SiTeS [P21/c] / HSE06 / calculated VBM–CBM gap: 2.52 eV
CClN [Pmmn], pressurized to 6 GPa / GW (G₀W₀@PBE) / calculated VBM–CBM gap: 7.78 eV
Cs2EuNb6Br18 [R-3] / HSE06 / calculated VBM–CBM gap: 1.28 eV
Sc3In2Al2N7 [R-3m], -1% (0001) biaxial strain / TASK / calculated VBM–CBM gap: 1.38 eV
Ti4N [Cmmm] / PBEsol+DMFT / calculated VBM–CBM gap: 0.00 eV
C8H10N2O6 [P1], uniaxial strain ε = -1.2% along [100] / HSE06+D3(BJ) / calculated VBM–CBM gap: 4.42 eV
Rb3CeBr6 [P21/c] / HSE06 / calculated VBM–CBM gap: 4.85 eV
magnesium tetraborate [Cmcm] / HSE06 / calculated VBM–CBM gap: 8.99 eV
vacancy-ordered double perovskite cesium hexaiodotellurate(IV) / r2SCAN-L / calculated VBM–CBM gap: 1.43 eV; vs experiment: optical gap = 1.5 eV (powder, 300 K, UV-visible absorption onset)
rhenium diboride [R-3m] / mBEEF / calculated VBM–CBM gap: 0.00 eV
K3Ag2MnCl9 [P-3m1] / HSE06 / calculated VBM–CBM gap: 0.00 eV
EuAgP4O12 [P21/c] / r2SCAN / calculated VBM–CBM gap: 0.09 eV
Lu2NbVO8 [I-4] / SCAN0 / calculated VBM–CBM gap: 5.53 eV
Sr2YGaTe5 [Cmc21] / HSE06 / calculated VBM–CBM gap: 1.24 eV
TlCdBr3 [Pnma] / HSE06 / calculated VBM–CBM gap: 3.58 eV
6H-zinc monosulfide / PBEsol0 / calculated VBM–CBM gap: 3.86 eV; vs experiment: band gap = 3.84 eV (6H)
NiCo2Cd3 [P4/mmm], fixed NiCo2Al3 cell / HSE06 / calculated VBM–CBM gap: 0.00 eV
C6H5FN2 [P-1] / HISS / calculated VBM–CBM gap: 4.88 eV
Sn2TeSe4S2 [C2] / HSE06 / calculated VBM–CBM gap: 0.93 eV
SrPt2SbAs [P4/nmm] / HSE06 / calculated VBM–CBM gap: 0.00 eV
VFe3 [Pm-3m], -0.5% uniaxial strain along [111] / LDA (remark: doubtful) / calculated VBM–CBM gap: 0.00 eV
CsPuP2S7 [P21/c] / HSE06 / calculated VBM–CBM gap: 3.17 eV
RbTlCeF6 [P42nm] / HSE06 / calculated VBM–CBM gap: 3.61 eV
SrFeN3 [Cmcm] / GW (G₀W₀@HSE06) / calculated VBM–CBM gap: 1.61 eV
CeEu3O6 [R-3] / HSE06 / calculated VBM–CBM gap: 0.00 eV
B2 VRu [Pm-3m] / HSEsol / calculated VBM–CBM gap: 0.00 eV; vs experiment: band gap = 0 eV (CsCl type, a metal, no gap)
Pb6S2SeTe3 [C2/m] / HSE06 / calculated VBM–CBM gap: 1.04 eV
AlB2-type chromium diboride, under biaxial strain of +2% in the (0001) plane, other dimensions fixed / HSE06 / calculated VBM–CBM gap: 0.00 eV; vs experiment: unstrained CrB2 (P6/mmm): band gap = 0 eV (a metal, no gap)
SrPbSe2 [R-3m], fixed BaPbSe2 cell / RS-DDH / calculated VBM–CBM gap: 2.12 eV
CaCd3Br8 [R-3m] / r2SCAN+rVV10 / calculated VBM–CBM gap: 3.45 eV
C4H10Cl2FeN2 [C2/c] / HSE06 / calculated VBM–CBM gap: 3.75 eV
Sn2MnSe3S3 [Cm], +1% (001) biaxial strain / PBEsol+DMFT / calculated VBM–CBM gap: 0.65 eV